In the lab, SrGeO3 (C2/c) shows a volume of 15.91 Å³/atom (293 K, diffraction). At the r2SCAN meta-GGA level, monoclinic strontium germanate (SrGeO3) (#14) shows an atomic volume of 14.8 Å3/atom.
At the SCAN level, monoclinic VZrSe4 (#10) shows a near-Fermi-level density of states (DOS, window half-width ≈ 0.2 eV) of 0.334 states/eV per atom, a near-EF spin polarization of 61.86 % and a maximum site-projected spin moment of 1.493 μ_B.